At the r2SCAN meta-GGA level, SSb2Te2 (R-3m, #166) shows a r2SCAN high-frequency relative permittivity of 23.48.
At the r2SCAN+rVV10 level, amorphous Ge0.5Te0.21Se0.29 (remark: a learned potential made the glass) shows a material density of 5.11 g/cm³.
At the r2SCAN+U level, inverse trirutile Cr2WO6 (P42/mnm) (at 300 K) shows a phonon thermal conductivity of 27 W/m-K, a κ_L (isotopically pure) of 27 W/m-K, a lattice thermal conductivity including grain-boundary scattering (100 nm grains) of 12 W/m-K, a phonon thermal diffusivity of 9.4 mm²/s, an isochoric volumetric heat capacity of 2.85 MJ/(m³ K) and a heat-capacity-weighted anharmonic linewidth-to-frequency ratio in percent of 0.84.
At the r2SCAN+rVV10 level, P4/mmm Ba2Nb5O9(001) on P-3m1 CaZn2P2(0001) shows a minimum interfacial distance of 2.19 Å and an interface dipole of -0.84 eV.
At the HSE06 hybrid DFT level, Cl3O6Pr3W (P6_3/m, #176) (remark: 4f levels left out) shows a calculated smallest valence-to-conduction band separation at the same k-point of 4.51 eV, a calculated band gap with SOC of 4.49 eV and a calculated E_g^dir (with SOC) of 4.49 eV. As measured, Cl3O6Pr3W (P63/m) has an optical gap of 3.34 eV (powder, diffuse reflectance).
According to r2SCAN meta-GGA, CeN2Sr (R-3m, #166) has an E above hull of 0.0 meV per atom, an E_coh of 5.24 eV atom⁻¹ and a D_calc of 6.19 g/cm³.
At the r2SCAN meta-GGA level, Cu2InMnS4 (I-42m, #121) shows a shear modulus of 20.6 GPa, an elastic modulus of 56.4 GPa, a Poisson's ratio (μ) of 0.37, a D_calc of 4.39 g/cm³, a bulk modulus under hydrostatic loading of 71.9 GPa and a universal anisotropy of 1.3.
According to r2SCAN meta-GGA, AlO6Sc3 (R-3, #148) (at 600 K) has a lattice thermal conductivity along the a axis within a single 100 nm grain of 6.6 W/m-K, a lattice thermal conductivity κ_L of an individual 100 nm crystallite along the b axis of 6.6 W/m-K and an intragranular κ_lat along the c axis (grain size 100 nm) of 5.5 W/m-K.
According to r2SCAN meta-GGA, allabogdanite (Fe2P) has a C11 of 303 GPa, a C12 of 136 GPa, a C13 of 133 GPa, a C22 of 331 GPa, a C23 of 170 GPa and a C33 of 418 GPa.
At the r2SCAN+rVV10 level, AuSb3 (R-3m, #166) shows a Fermi-level DOS including spin-orbit effects of 0.45 per eV per atom.
According to r2SCAN meta-GGA, Ni6Si4Zr (P-6m2, #187) has an ω_p of 3.04 eV, an RMS Fermi velocity of 2.29 ×10⁵ m/s, a product of resistivity and mean free path of 15.2 ×10⁻¹⁶ Ω m², an ω_p,min of 2.72 eV, a plasma frequency along the direction where it is highest of 3.60 eV and a product of resistivity and electron mean free path along the most favourable axis of 10.6 ×10⁻¹⁶ Ω m².
According to r2SCAN meta-GGA, GaNbNi (P-6m2, #187) has a V_zz(Nb) of -15.2 ×10²¹ V/m², an EFG asymmetry parameter η at the Nb site of 0.00, a magnitude of e²qQ/h at the Nb site of 118 MHz, a Nb NQR frequency ν_NQR (highest line) of 19.7 MHz, a V_zz(Ni) of 4.59 ×10²¹ V/m² and an EFG asymmetry parameter η at the Ni site of 0.01.
At the SOGGA level, Ru6Ge2Si (P-6) (on the lattice of Pd6Ge2Si) shows a N(E) within ~0.2 eV of E_F of 1.571 states/eV per atom.
At the r2SCAN+U level, FeLaNaO6W (P2_1, #4) shows an atomic volume of 12.3 Å³ per atom.
At the r2SCAN meta-GGA level, NpO6Pr2 (Pnnm, #58) shows a hole effective mass along a of 32 m₀.
At the DFT (PBEsol) level, CScY (P2/m, #10) shows a N(E) within ~0.4 eV of E_F of 0.811 states/eV per atom, a maximum zone-centre vibrational frequency of the computational cell of 542.1 cm-1 and a ΔH_mix relative to Y2C (R-3m) and Sc2C (R-3m) of 18.39 meV per atom.
According to HSE06 hybrid DFT, Br6CrKTl2 (R-3, #148) has a calculated smallest valence-to-conduction band separation at the same k-point of 2.82 eV and a calculated band gap with SOC of 2.59 eV.
At the r2SCAN meta-GGA level, O2SSm2 (P-3m1, #164) (at 300 K) shows a 50% thermal conductivity accumulation frequency at 100 nm grain size of 90 cm-1 and a 90% thermal conductivity accumulation frequency at 100 nm grain size of 182 cm-1.
According to r2SCAN meta-GGA, BeSe4Zn3 (I-42m, #121) has a formation energy of -0.86 eV atom⁻¹.
According to HSE06 hybrid DFT, FGaO2Sn (P4mm, #99) has a calculated smallest valence-to-conduction band separation at the same k-point of 3.96 eV, a calculated band gap with SOC of 3.27 eV and a calculated E_g^dir (with SOC) of 3.95 eV.
At the PET-MAD-S 1.6 (machine-learned potential) level, Ge4OSTe2 (Fmm2, #42) (remark: without LO-TO splitting) shows a highest optical phonon frequency at Γ of 571 cm-1.
According to r2SCAN+rVV10, CsGdTe4 (P4/nbm) has a mean Bader basin volume V_Bader of Cs of 40.8 Å3, a mean Bader basin volume V_Bader of Gd of 18.6 Å3 and a mean Bader basin volume V_Bader of Te of 40.1 Å3.
At the r2SCAN meta-GGA level, CoTaTi (Fmmm, #69) shows a R at λ = 450 nm of 57 %, a R at λ = 550 nm of 58 %, a R at λ = 633 nm of 60 % and a R at λ = 650 nm of 60 %.
At the rev-vdW-DF2 level, CuNSr2Zn (P4/mmm, #123) shows an atomic volume of 21.6 Å³ per atom.
At the r2SCAN meta-GGA level, Al2Ni3V (P4/mmm, #123) shows a formation energy of -0.49 eV atom⁻¹.
At the r2SCAN meta-GGA level, Ni2In-type AlZr2 shows an average phonon frequency of the Zr atoms of 143 cm-1 and an average phonon frequency of the Al atoms of 261 cm-1.
At the r2SCAN+U+rVV10 level, FeTeBr7 (P1) shows an atomic volume of 32.9 Å³ per atom. Experiment gives FeTeBr7 (P1) a volume of 33.42 Å³/atom (diffraction).
At the r2SCAN+rVV10 with HSE06 band edges level, cubic K2O(110) on a TiO2(110) [P4_2/mnm] substrate shows a barrier height for holes going from K2O to TiO2 of 1.55 eV and a barrier height for electrons going from TiO2 to K2O of 1.39 eV.
According to r2SCAN+rVV10, BaNiS2 (Cmcm) has a calculated smallest valence-to-conduction band separation at the same k-point of 0.08 eV.
According to r2SCAN+rVV10, Cs2CuGaI6 (Imm2, #44) has a formation energy of -0.98 eV atom⁻¹.
According to r2SCAN+rVV10, AgNaPRb (P2_1/m, #11) has an E above hull of 31 meV per atom, an E_coh of 2.55 eV atom⁻¹ and a D_calc of 3.77 g/cm³.
At the r2SCAN with HSE06 band edges level, a sulfur vacancy defect (Vac_S) in PRuS (P2_1/c, #14) shows a zero-phonon line for hole capture in charge state 0 of 0.69 eV, a lattice relaxation energy for hole capture by the 0 charge state of 0.13 eV, an average phonon energy for hole capture in charge state 0 of 37 meV, a lower-bound Huang-Rhys factor for capture of a hole by the defect with charge 0 of 3.6, a classical barrier for nonradiative hole capture in charge state 0 of 0.59 eV and a peak emission energy E_em for hole capture at charge 0 (if radiative) of 0.56 eV.